At the DFT (r2SCAN) level, MnCo3 [Pmmn] shows a σ_abs/V for a small spherical nanoparticle in water at λ = 400–700 nm of 13 μm²/μm³ and a σ_abs/V for a small spherical nanoparticle in water at λ = 700–1350 nm of 4.6 μm²/μm³.
At the r2SCAN+U level, monoclinic AgCrF4 [P21/c, no. 14] shows a max. phonon frequency of 657 cm⁻¹, a maximum longitudinal phonon frequency at the Gamma point of 650 cm⁻¹, a mean phonon frequency of 271 cm⁻¹, a Debye temperature from the mean phonon frequency of 521 K, a largest phonon DOS gap of 0 cm⁻¹ and a zero-point energy of 50.5 meV atom⁻¹.
At the r2SCAN+rVV10 level, Sn2SeS3 [Cm] (at 600 K) shows a third- to second-order force ratio F3/F2 in percent at classical thermal displacements of 23, a percentage contribution of four-phonon processes to the scattering of heat-carrying phonons of 8 and a percentage contribution of tunneling to thermal conductivity of 4.
At the DFT (r2SCAN) level, Heusler Ni2NbAl (remark: metallic, and in good metals electrons carry most of the heat) shows a B/G ratio of 3.27, a longitudinal sound velocity of 6.11 km s⁻¹, a transverse sound velocity of 2.85 km s⁻¹, a mean sound speed of 3.21 km s⁻¹, a Debye temperature TD of 405 K and a minimum phonon thermal conductivity of 1.2 W m-1 K-1. Measurements on Ni2NbAl (Fm-3m) find a Debye temperature of 280 K (calorimetric, low-temperature specific heat).
According to rVV10, a neutral Se vacancy (site 3 of 5) in trigonal SnPt2SSe5 [P3m1, no. 156] (36-atom cell, μi = μi(pure element)) has a formation enthalpy of 1.01 eV.
According to DFT (r2SCAN), the (001) face of tetragonal CaMnFeGe2 [I-4m2, no. 119] has an E_surf of 1.09 J m-2.
At the DFT (r2SCAN) level, chalcopyrite AgTlSe2 (biaxially strained by -2.25% in the (100) plane) shows a unit-cell parameter c of 11.99 angstrom, a mass per unit volume of 6.753 g/cm3, a nearest-neighbor distance averaged over all atoms of 2.646 angstrom, a shortest Se–neighbor distance in the first coordination shell of 2.630 angstrom, a first-shell Se bond distance (max.) of 2.687 angstrom and a strain perpendicular to the (100) plane of 3.393 %.
At the DFT (r2SCAN) level, kyanite (Al2SiO5) [P-1, no. 2] shows a pressure coefficient of the highest-frequency mode of 4.0 cm-1/GPa, a γi of the highest-frequency mode of 0.75, a γ_min for phonon modes with ω ≥ 50 cm-1 of 0.66 and a B0 of 191 GPa. In experiments on it, the bulk modulus is 189 GPa (kyanite, isothermal, Birch-Murnaghan fit with pressure derivative 2.4, poorly constrained, synchrotron powder X-ray diffraction).
According to DFT (r2SCAN), K2Se2O7 [C2/c] has a m*h,b of 13 m0 and a m*h,∥c of 18 m0.
At the hybrid DFT (HSE06) level, K3NS2O6·H2O [P-1] shows a computed minimum vertical gap between the valence and conduction bands of 6.62 eV.
At the hybrid DFT (HSE06) level, the (110) face of triclinic SrGe2O5 [P-1, no. 2] (top layer 2 O, then O, from the bulk band edges) shows a surface electron affinity of 3.40 eV.
At the r2SCAN+U level, tetragonal Eu2NiO4 [I4/mmm, no. 139] shows a mean atomic volume of 12.3 Å3/atom.